DFT results

| compound | space group | case | theory | remark | result | experiment |
|---|---|---|---|---|---|---|
| Ca3MgS4 | Pm-3m, #221 | - | PET-OMAD-S (machine-learned potential) | - | mean linear thermal expansion coefficient at 300 K 21.75 10⁻⁶/K; mean Grüneisen parameter at 300 K 2.237; heat capacity at constant pressure at 300 K 192.32 J/(mol K); entropy at 298.15 K 234.40 J/(mol K) | - |
| CsCl-type TiRe | - | - | GGA-PBEsol | - | mean linear thermal expansion coefficient at 300 K 6.249 10⁻⁶/K; mean Grüneisen parameter at 300 K 1.768; heat capacity at constant pressure at 300 K 47.24 J/(mol K); entropy at 298.15 K 59.06 J/(mol K) | - |
| silver tantalate (AgTaO3) | R-3c, #167 | - | GGA-PBEsol | - | mean linear thermal expansion coefficient at 300 K 8.395 10⁻⁶/K; mean Grüneisen parameter at 300 K 1.754; heat capacity at constant pressure at 300 K 104.45 J/(mol K); entropy at 298.15 K 137.25 J/(mol K) | - |
| rock salt barium monoxide (BaO) | - | under an applied pressure of 3 GPa | GGA-PBEsol | - | mean linear thermal expansion coefficient at 300 K 10.29 10⁻⁶/K; mean Grüneisen parameter at 300 K 1.457; heat capacity at constant pressure at 300 K 47.46 J/(mol K); entropy at 298.15 K 70.92 J/(mol K) | BaO (Fm-3m) at ambient pressure: linear thermal expansion coefficient 12.8 10⁻⁶/K, heat capacity 47.3 J/(mol K) (298.15 K), standard entropy 70 J/(mol K) (298 K); BaO (rock salt, Fm-3m) at ambient pressure: Grüneisen parameter 1.631 (298 K) |
| La2PSe | P4/mmm | - | GGA-PBEsol | - | mean linear thermal expansion coefficient at 300 K 9.607 10⁻⁶/K; mean Grüneisen parameter at 300 K 1.548; heat capacity at constant pressure at 300 K 97.48 J/(mol K); entropy at 298.15 K 143.64 J/(mol K) | - |
| gallium(III) antimonide (GaSb) | - | - | GGA-PBEsol | - | mean linear thermal expansion coefficient at 300 K 6.448 10⁻⁶/K; mean Grüneisen parameter at 300 K 0.727; heat capacity at constant pressure at 300 K 47.80 J/(mol K); entropy at 298.15 K 77.32 J/(mol K) | linear thermal expansion coefficient 6.1 10⁻⁶/K (cubic, single crystal, 300 K), Grüneisen parameter 0.75 (high-temperature value, thermal expansion), heat capacity 48.6 J/(mol K) (zincblende, single crystal, 298 K), standard entropy 18.18 cal/(mol K) (298.15 K) |
| rock-salt YS | Fm-3m | - | GGA-PBEsol | - | mean linear thermal expansion coefficient at 300 K 11.07 10⁻⁶/K; mean Grüneisen parameter at 300 K 1.842; heat capacity at constant pressure at 300 K 46.94 J/(mol K); entropy at 298.15 K 59.20 J/(mol K) | - |
| zinc-blende BeS | F-43m | - | GGA-PBEsol | - | mean linear thermal expansion coefficient at 300 K 5.773 10⁻⁶/K; mean Grüneisen parameter at 300 K 0.795; heat capacity at constant pressure at 300 K 36.18 J/(mol K); entropy at 298.15 K 30.26 J/(mol K) | heat capacity 34 J/(mol K) (298 K), standard entropy 34 J/(mol K) (298 K) |
| B2 IrGa | - | - | PET-OMAD-S (machine-learned potential) | - | mean linear thermal expansion coefficient at 300 K 10.50 10⁻⁶/K; mean Grüneisen parameter at 300 K 2.418; heat capacity at constant pressure at 300 K 48.70 J/(mol K); entropy at 298.15 K 72.00 J/(mol K) | - |
| rock salt potassium bromide (KBr) | Fm-3m, #225 | under an applied pressure of 1.5 GPa | GGA-PBE | - | mean linear thermal expansion coefficient at 300 K 27.61 10⁻⁶/K; mean Grüneisen parameter at 300 K 1.433; heat capacity at constant pressure at 300 K 50.64 J/(mol K); entropy at 298.15 K 92.64 J/(mol K) | KBr (Fm-3m) at ambient pressure: Grüneisen parameter 1.47 (high-temperature harmonic limit, corrected to fixed volume, thermal expansion and bulk modulus), heat capacity 52.3 J/(mol K) (298 K), standard entropy 95.9 J/(mol K) (298.15 K, evaluated compilation); KBr (rock-salt, Fm-3m) at ambient pressure: linear thermal expansion coefficient 42 10⁻⁶/K |
| muriate of potash (KCl) | - | - | GGA-PBE | - | mean linear thermal expansion coefficient at 300 K 41.10 10⁻⁶/K; mean Grüneisen parameter at 300 K 1.622; heat capacity at constant pressure at 300 K 51.64 J/(mol K); entropy at 298.15 K 85.76 J/(mol K) | linear thermal expansion coefficient 36 10⁻⁶/K (293 to 333 K), Grüneisen parameter 1.6 (298.15 K, thermodynamic), heat capacity 51.3 J/(mol K) (298 K), standard entropy 82.59 J/(mol K) (298.15 K) |
| NaMgAs | P4/nmm, #129 | - | PET-OMAD-S (machine-learned potential) | - | mean linear thermal expansion coefficient at 300 K 31.28 10⁻⁶/K; mean Grüneisen parameter at 300 K 1.803; heat capacity at constant pressure at 300 K 74.01 J/(mol K); entropy at 298.15 K 104.16 J/(mol K) | - |
| Ca2SeS | P4/mmm | - | PET-OMAD-S (machine-learned potential) | - | mean linear thermal expansion coefficient at 300 K 15.47 10⁻⁶/K; mean Grüneisen parameter at 300 K 1.535; heat capacity at constant pressure at 300 K 95.96 J/(mol K); entropy at 298.15 K 127.88 J/(mol K) | - |
| B1 lanthanum monophosphide (LaP) | - | under an applied pressure of 8 GPa | PET-OMAD-S (machine-learned potential) | - | mean linear thermal expansion coefficient at 300 K 14.97 10⁻⁶/K; mean Grüneisen parameter at 300 K 2.624; heat capacity at constant pressure at 300 K 48.90 J/(mol K); entropy at 298.15 K 69.96 J/(mol K) | LaP (Fm-3m) at ambient pressure: heat capacity 44.36 J/(mol K) (single crystal, 300 K, relaxation calorimetry) |
| Cs2HF | P4/mmm | - | DFT-LDA | - | mean linear thermal expansion coefficient at 300 K 29.07 10⁻⁶/K; mean Grüneisen parameter at 300 K 1.365; heat capacity at constant pressure at 300 K 88.32 J/(mol K); entropy at 298.15 K 160.32 J/(mol K) | - |
| ZnCdS2 | P-4m2, #115 | - | GGA-PBEsol | - | mean linear thermal expansion coefficient at 300 K 5.303 10⁻⁶/K; mean Grüneisen parameter at 300 K 0.638; heat capacity at constant pressure at 300 K 91.64 J/(mol K); entropy at 298.15 K 131.40 J/(mol K) | - |
| Hf3AlB8 | P6/mmm | - | GGA-PBEsol | - | mean linear thermal expansion coefficient at 300 K 5.833 10⁻⁶/K; mean Grüneisen parameter at 300 K 1.526; heat capacity at constant pressure at 300 K 195.0 J/(mol K); entropy at 298.15 K 165.1 J/(mol K) | - |
| galena (lead sulphide) (PbS) | - | - | DFT-LDA | - | mean linear thermal expansion coefficient at 300 K 16.52 10⁻⁶/K; mean Grüneisen parameter at 300 K 2.018; heat capacity at constant pressure at 300 K 49.62 J/(mol K); entropy at 298.15 K 86.66 J/(mol K) | linear thermal expansion coefficient 20.14 10⁻⁶/K (galena, 313 K), Grüneisen parameter 1.94 (derived from expansion, compressibility and heat capacity), heat capacity 49.5 J/(mol K) (298 K), standard entropy 91.2 J/(mol K) (298.15 K, evaluated compilation) |
| elemental sodium (Na) | P6_3/mmc, #194 | - | DFT-LDA | doubtful | mean linear thermal expansion coefficient at 300 K 51.29 10⁻⁶/K; mean Grüneisen parameter at 300 K 1.132; heat capacity at constant pressure at 300 K 26.11 J/(mol K) | Na (Im-3m): Grüneisen parameter 1.24 (295 K, from the measured piston-displacement P-V-T equation of state); Na (bcc, Im-3m): linear thermal expansion coefficient 71 10⁻⁶/K (293 to 373 K), heat capacity 28.24 J/(mol K) (298 K) |
| perovskite potassium trifluorozincate (KZnF3) | Pm-3m, #221 | - | PET-OMAD-S (machine-learned potential) | - | mean linear thermal expansion coefficient at 300 K 15.66 10⁻⁶/K; mean Grüneisen parameter at 300 K 1.286; heat capacity at constant pressure at 300 K 115.35 J/(mol K); entropy at 298.15 K 152.05 J/(mol K) | linear thermal expansion coefficient 15 10⁻⁶/K (295 K, X-ray diffraction) |
| rock salt yttrium monoselenide (YSe) | Fm-3m, #225 | - | GGA-PBEsol | - | mean linear thermal expansion coefficient at 300 K 12.44 10⁻⁶/K; mean Grüneisen parameter at 300 K 1.874; heat capacity at constant pressure at 300 K 49.46 J/(mol K); entropy at 298.15 K 75.44 J/(mol K) | - |
| lithium fluoride (LiF) | - | under an applied pressure of 10 GPa | GGA-PBEsol | - | mean linear thermal expansion coefficient at 300 K 18.08 10⁻⁶/K; mean Grüneisen parameter at 300 K 1.447; heat capacity at constant pressure at 300 K 38.26 J/(mol K); entropy at 298.15 K 28.58 J/(mol K) | LiF (Fm-3m) at ambient pressure: linear thermal expansion coefficient 37 10⁻⁶/K (273 to 373 K), Grüneisen parameter 1.63 (298 K), heat capacity 41.6 J/(mol K) (298 K); LiF (cubic, Fm-3m) at ambient pressure: standard entropy 35.6 J/(mol K) (298 K) |
| RuOs3Si4 | Im-3m, #229 | - | PET-OMAD-S (machine-learned potential) | - | mean linear thermal expansion coefficient at 300 K 8.559 10⁻⁶/K; mean Grüneisen parameter at 300 K 2.409; heat capacity at constant pressure at 300 K 181.28 J/(mol K); entropy at 298.15 K 211.44 J/(mol K) | - |
| Al3Cu | Pm-3m | - | PET-OMAD-S (machine-learned potential) | - | mean linear thermal expansion coefficient at 300 K 10.45 10⁻⁶/K; mean Grüneisen parameter at 300 K 1.020; heat capacity at constant pressure at 300 K 93.00 J/(mol K); entropy at 298.15 K 128.80 J/(mol K) | - |